film of Cu3Al(021) on WS2(0001); r2SCAN+rVV10; shortest interatomic distance across the interface 2.48 Å; interfacial dipole 0.18 eV
FeNbO4 [C2/m]; hybrid DFT (HSE06); calculated Eg^dir 3.84 eV [measured: FeNbO4 (alloy, Pbcn): band gap 2.08 eV (photoelectrochemical spectral response)]
SrCoCuGe2 [I-4m2]; DFT (r2SCAN); d ln M/d ln V 0.78; B 76.5 GPa
Hf3CuAu2Zn3 [P-62m]; DFT (r2SCAN); avg. Bader vol. (Hf) 14.1 Å^3; avg. Bader vol. (Cu) 15.9 Å^3; avg. Bader vol. (Au) 24.7 Å^3; avg. Bader vol. (Zn) 15.3 Å^3
Ca2V2O7 [C2/m], Si_{V}; hybrid DFT (HSE06); (0/-) acceptor level above the valence band 1.54 eV; (0/-) acceptor level below the conduction band 3.24 eV
Rb2HgSnTe4 [I-42m]; r2SCAN+rVV10; ΔEf -0.70 eV/atom
Ir(001) coating on TiO2-terminated SrTiO3(001); r2SCAN+rVV10; interfacial separation 2.07 Å
Li2La3Pb4 [C2/m]; DFT (r2SCAN); EFG tensor eigenvalue Vzz for Li 0.05 ×10²¹ V/m²; electric field gradient asymmetry η at the lithium nucleus 0.23; unsigned quadrupole coupling constant (QCC) of Li 0.051 MHz; highest pure quadrupole resonance frequency of lithium 0.026 MHz